{"formula": "ordered Ti0.5Zr0.5Ni", "sg": "Fm-3m", "xc": "RPBE", "volume [Å³ per atom]": 15.3}
{"formula": "RhAl3", "sg": "Pm-3m", "xc": "PET-OMAD-S (machine-learned potential)", "volume [Å³ per atom]": 14.2}
{"formula": "Rb7Br9", "sg": "Pccm", "xc": "r²SCAN+rVV10", "volume [Å³ per atom]": 40.1}
{"formula": "rocksalt LaP", "sg": "Fm-3m", "xc": "DFT (PBEsol)", "volume [Å³ per atom]": 26.7, "measured": "volume 27.34 Å³/atom (diffraction)"}
{"formula": "TaWMo", "sg": "P3m1", "xc": "optB88-vdW", "volume [Å³ per atom]": 16.6}
{"formula": "anti-CdI2-type Ta2C", "xc": "DFT (PBE)", "volume [Å³ per atom]": 14.0, "measured": "volume 13.77 Å³/atom (293 K, diffraction)"}
{"formula": "NbIr", "sg": "P4/mmm", "xc": "DFT (PBEsol)", "volume [Å³ per atom]": 15.6, "measured": "volume 15.68 Å³/atom (diffraction)"}
{"formula": "Cs2ClF", "sg": "P4/mmm", "xc": "DFT (PBEsol)", "volume [Å³ per atom]": 35.2}
{"formula": "M'-YTaO4", "sg": "P2/c", "xc": "r2SCAN meta-GGA", "volume [Å³ per atom]": 12.3, "measured": "volume 12.21 Å³/atom (diffraction)"}
{"formula": "ordered Ta0.5Nb0.5N", "sg": "P-3m1", "xc": "DFT (PBEsol)", "volume [Å³ per atom]": 10.4}
{"formula": "AlMoO(PO4)2", "sg": "P4/ncc", "xc": "r²SCAN+U", "volume [Å³ per atom]": 13.0, "measured": "volume 12.96 Å³/atom (diffraction)"}
{"formula": "Zn3S2Se", "sg": "I-4m2", "xc": "DFT (PBEsol)", "volume [Å³ per atom]": 20.3}
{"formula": "Sr2Zn2As3", "sg": "C2/m", "xc": "r2SCAN meta-GGA", "volume [Å³ per atom]": 24.0, "measured": "volume 23.86 Å³/atom (173 K, diffraction)"}
{"formula": "NaHgSb", "sg": "P4/nmm", "xc": "r2SCAN meta-GGA", "volume [Å³ per atom]": 27.8}
{"formula": "TlSbTe2", "sg": "R-3m", "xc": "r²SCAN+rVV10", "volume [Å³ per atom]": 33.3, "measured": "volume 32.93 Å³/atom (diffraction)"}
{"formula": "CuGeP2", "sg": "I-42d", "xc": "DFT-LDA", "volume [Å³ per atom]": 17.9}
{"formula": "vacancy-ordered double perovskite Rb2PdBr6", "xc": "DFT (PBE)", "volume [Å³ per atom]": 34.1, "measured": "volume 27.94 Å³/atom (diffraction)"}
{"formula": "K2PdIF3", "sg": "Amm2", "xc": "r2SCAN meta-GGA", "volume [Å³ per atom]": 21.5}
{"formula": "Cs2TeI4Br2", "sg": "I4/mmm", "xc": "r²SCAN+rVV10", "volume [Å³ per atom]": 41.6}
{"formula": "B2 MgAg", "sg": "Pm-3m", "xc": "DFT-LDA", "volume [Å³ per atom]": 17.0, "measured": "volume 16.85 Å³/atom (diffraction)"}
{"formula": "BaAgGe", "sg": "P63/mmc", "xc": "DFT (PBE)", "volume [Å³ per atom]": 29.4}
{"formula": "B3 BeSe", "xc": "PET-MAD-S 1.6+D3(BJ) (machine-learned potential)", "volume [Å³ per atom]": 16.9}
{"formula": "ordered Ge0.5Si0.5C", "sg": "P-4m2", "xc": "DFT (PBEsol)", "volume [Å³ per atom]": 11.1}
{"formula": "GeBiGa3Te7", "sg": "P3m1", "case": "+0.75% biaxial strain in the (0001) plane", "xc": "r²SCAN+rVV10", "volume [Å³ per atom]": 28.9}